ordered CuAlTe0.5Se1.5 in C2, no. 5 / r²SCAN / bulk over shear modulus 2.21 / longitudinal sound speed 4.66 km/s / transverse sound speed 2.48 km/s / mean sound speed 2.77 km/s / Debye temperature 290 K / minimum lattice thermal conductivity 0.66 W/(m K)
Al5V2Zr in I4/mmm, no. 139 / r²SCAN (remark: metallic, and in good metals electrons carry most of the heat) / bulk over shear modulus 1.31 / longitudinal sound speed 6.91 km/s / transverse sound speed 4.25 km/s / mean sound speed 4.69 km/s / Debye temperature 558 K / minimum lattice thermal conductivity 1.4 W/(m K)
orthorhombic O3TiY / r2SCAN+U / bulk over shear modulus 2.46 / longitudinal sound speed 7.41 km/s / transverse sound speed 3.80 km/s / mean sound speed 4.26 km/s / Debye temperature 560 K / minimum lattice thermal conductivity 1.6 W/(m K)
La5RuSn2 in Pbam / r²SCAN (remark: metallic, and in good metals electrons carry most of the heat) / bulk over shear modulus 2.10 / longitudinal sound speed 3.46 km/s / transverse sound speed 1.87 km/s / mean sound speed 2.09 km/s / Debye temperature 196 K / minimum lattice thermal conductivity 0.40 W/(m K)
Hf6SiSn2 in P-62m, no. 189 / r²SCAN (remark: metallic, and in good metals electrons carry most of the heat) / bulk over shear modulus 1.76 / longitudinal sound speed 4.39 km/s / transverse sound speed 2.49 km/s / mean sound speed 2.77 km/s / Debye temperature 300 K / minimum lattice thermal conductivity 0.69 W/(m K)
As2CrHf in P-3m1, no. 164 / r²SCAN (remark: metallic, and in good metals electrons carry most of the heat) / bulk over shear modulus 1.49 / longitudinal sound speed 4.85 km/s / transverse sound speed 2.89 km/s / mean sound speed 3.20 km/s / Debye temperature 360 K / minimum lattice thermal conductivity 0.85 W/(m K)
α-Mn-type Mo5Re24 / r²SCAN (remark: metallic, and in good metals electrons carry most of the heat) / bulk over shear modulus 3.77 / longitudinal sound speed 5.10 km/s / transverse sound speed 2.26 km/s / mean sound speed 2.55 km/s / Debye temperature 307 K / minimum lattice thermal conductivity 0.87 W/(m K)
Al3RhSc2 in P6_3/mmc, no. 194 / r²SCAN (remark: metallic, and in good metals electrons carry most of the heat) / bulk over shear modulus 1.38 / longitudinal sound speed 7.29 km/s / transverse sound speed 4.43 km/s / mean sound speed 4.89 km/s / Debye temperature 565 K / minimum lattice thermal conductivity 1.4 W/(m K)
CoGa4Th in Cmcm, no. 63 / r²SCAN (remark: metallic, and in good metals electrons carry most of the heat) / bulk over shear modulus 1.91 / longitudinal sound speed 4.55 km/s / transverse sound speed 2.53 km/s / mean sound speed 2.81 km/s / Debye temperature 322 K / minimum lattice thermal conductivity 0.79 W/(m K); vs expt.: Debye temperature 288 K (single crystal, calorimetric, specific heat)
Ag6Ba2La in P6/mmm, no. 191 / r²SCAN (remark: metallic, and in good metals electrons carry most of the heat) / bulk over shear modulus 3.01 / longitudinal sound speed 2.94 km/s / transverse sound speed 1.41 km/s / mean sound speed 1.59 km/s / Debye temperature 156 K / minimum lattice thermal conductivity 0.35 W/(m K)
Fe3Pd13 in Amm2, no. 38 / r²SCAN (remark: metallic, and in good metals electrons carry most of the heat) / bulk over shear modulus 3.00 / longitudinal sound speed 4.88 km/s / transverse sound speed 2.34 km/s / mean sound speed 2.63 km/s / Debye temperature 321 K / minimum lattice thermal conductivity 0.89 W/(m K)
As4La2Rh3Ti in P-4m2, no. 115 / r²SCAN (remark: metallic, and in good metals electrons carry most of the heat) / bulk over shear modulus 3.16 / longitudinal sound speed 4.75 km/s / transverse sound speed 2.24 km/s / mean sound speed 2.52 km/s / Debye temperature 280 K / minimum lattice thermal conductivity 0.72 W/(m K)
Bi2InO6Sr in R3, no. 146 / r²SCAN (remark: metallic, and in good metals electrons carry most of the heat) / bulk over shear modulus 3.98 / longitudinal sound speed 4.43 km/s / transverse sound speed 1.92 km/s / mean sound speed 2.17 km/s / Debye temperature 259 K / minimum lattice thermal conductivity 0.74 W/(m K)
Au3V2 in P4/nmm, no. 129 / r²SCAN (remark: metallic, and in good metals electrons carry most of the heat) / bulk over shear modulus 2.85 / longitudinal sound speed 3.81 km/s / transverse sound speed 1.86 km/s / mean sound speed 2.09 km/s / Debye temperature 245 K / minimum lattice thermal conductivity 0.65 W/(m K)
OSc3Sn in P4/mbm, no. 127 / r²SCAN (remark: metallic, and in good metals electrons carry most of the heat) / bulk over shear modulus 2.00 / longitudinal sound speed 5.83 km/s / transverse sound speed 3.19 km/s / mean sound speed 3.56 km/s / Debye temperature 407 K / minimum lattice thermal conductivity 1.0 W/(m K)
Sc2Hf2C3 in C2/m / r²SCAN (remark: metallic, and in good metals electrons carry most of the heat) / bulk over shear modulus 1.28 / longitudinal sound speed 6.31 km/s / transverse sound speed 3.90 km/s / mean sound speed 4.30 km/s / Debye temperature 524 K / minimum lattice thermal conductivity 1.3 W/(m K)
Ag4BaCa2Mg in R-3m, no. 166 / r²SCAN (remark: metallic, and in good metals electrons carry most of the heat) / bulk over shear modulus 3.79 / longitudinal sound speed 2.69 km/s / transverse sound speed 1.19 km/s / mean sound speed 1.34 km/s / Debye temperature 132 K / minimum lattice thermal conductivity 0.31 W/(m K)
Sr2Fe3Sb(PO4)6 in R3 / r2SCAN+U / bulk over shear modulus 1.21 / longitudinal sound speed 5.68 km/s / transverse sound speed 3.57 km/s / mean sound speed 3.93 km/s / Debye temperature 501 K / minimum lattice thermal conductivity 1.3 W/(m K)
BaGe2MgZn2 in P-3m1, no. 164 / r²SCAN (remark: metallic, and in good metals electrons carry most of the heat) / bulk over shear modulus 2.01 / longitudinal sound speed 4.10 km/s / transverse sound speed 2.24 km/s / mean sound speed 2.50 km/s / Debye temperature 266 K / minimum lattice thermal conductivity 0.61 W/(m K)
ordered Sr0.375Ca0.625Te in R-3m, no. 166 / r2SCAN+rVV10 / bulk over shear modulus 1.55 / longitudinal sound speed 4.03 km/s / transverse sound speed 2.37 km/s / mean sound speed 2.63 km/s / Debye temperature 242 K / minimum lattice thermal conductivity 0.47 W/(m K)
IrLa2Ni3 in R-3m, no. 166 / r²SCAN (remark: metallic, and in good metals electrons carry most of the heat) / bulk over shear modulus 3.67 / longitudinal sound speed 4.08 km/s / transverse sound speed 1.82 km/s / mean sound speed 2.06 km/s / Debye temperature 238 K / minimum lattice thermal conductivity 0.65 W/(m K)
B2O5Th in C2/c, no. 15 / r²SCAN / bulk over shear modulus 2.03 / longitudinal sound speed 4.81 km/s / transverse sound speed 2.62 km/s / mean sound speed 2.93 km/s / Debye temperature 373 K / minimum lattice thermal conductivity 1.0 W/(m K)
ClH2O2Yb in Pnma, no. 62 / r2SCAN+rVV10 / bulk over shear modulus 1.75 / longitudinal sound speed 4.35 km/s / transverse sound speed 2.48 km/s / mean sound speed 2.75 km/s / Debye temperature 366 K / minimum lattice thermal conductivity 1.0 W/(m K)
Ruddlesden–Popper Fe2O7SrTb2 / r2SCAN+U / bulk over shear modulus 2.15 / longitudinal sound speed 6.17 km/s / transverse sound speed 3.31 km/s / mean sound speed 3.69 km/s / Debye temperature 476 K / minimum lattice thermal conductivity 1.3 W/(m K)
Bi2CrInO6 in P2_1/c, no. 14 / r2SCAN+U / bulk over shear modulus 2.54 / longitudinal sound speed 5.37 km/s / transverse sound speed 2.73 km/s / mean sound speed 3.06 km/s / Debye temperature 390 K / minimum lattice thermal conductivity 1.1 W/(m K)
AgCuZn in P4/nmm, no. 129 / r²SCAN (remark: metallic, and in good metals electrons carry most of the heat) / bulk over shear modulus 3.49 / longitudinal sound speed 4.23 km/s / transverse sound speed 1.93 km/s / mean sound speed 2.17 km/s / Debye temperature 268 K / minimum lattice thermal conductivity 0.77 W/(m K)
Ag2F7Zn2 in P-1, no. 2 / r²SCAN / bulk over shear modulus 1.44 / longitudinal sound speed 3.01 km/s / transverse sound speed 1.81 km/s / mean sound speed 2.00 km/s / Debye temperature 246 K / minimum lattice thermal conductivity 0.63 W/(m K)
Ca2InRh2Sn3 in Cm, no. 8 / r²SCAN (remark: metallic, and in good metals electrons carry most of the heat) / bulk over shear modulus 1.97 / longitudinal sound speed 4.24 km/s / transverse sound speed 2.33 km/s / mean sound speed 2.60 km/s / Debye temperature 276 K / minimum lattice thermal conductivity 0.63 W/(m K)
CaMg2Se3 in Immm / r²SCAN / bulk over shear modulus 1.53 / longitudinal sound speed 5.29 km/s / transverse sound speed 3.13 km/s / mean sound speed 3.46 km/s / Debye temperature 365 K / minimum lattice thermal conductivity 0.81 W/(m K)
VRh2Pt6 in C2/m / r²SCAN (remark: metallic, and in good metals electrons carry most of the heat) / bulk over shear modulus 2.37 / longitudinal sound speed 4.69 km/s / transverse sound speed 2.44 km/s / mean sound speed 2.73 km/s / Debye temperature 332 K / minimum lattice thermal conductivity 0.89 W/(m K)
TiCuGe2 in P4/nmm / r²SCAN (remark: metallic, and in good metals electrons carry most of the heat) / bulk over shear modulus 1.66 / longitudinal sound speed 5.64 km/s / transverse sound speed 3.26 km/s / mean sound speed 3.62 km/s / Debye temperature 438 K / minimum lattice thermal conductivity 1.1 W/(m K)
MgMn6P4 in P-6m2 / r²SCAN (remark: metallic, and in good metals electrons carry most of the heat) / bulk over shear modulus 1.34 / longitudinal sound speed 6.44 km/s / transverse sound speed 3.94 km/s / mean sound speed 4.35 km/s / Debye temperature 553 K / minimum lattice thermal conductivity 1.5 W/(m K)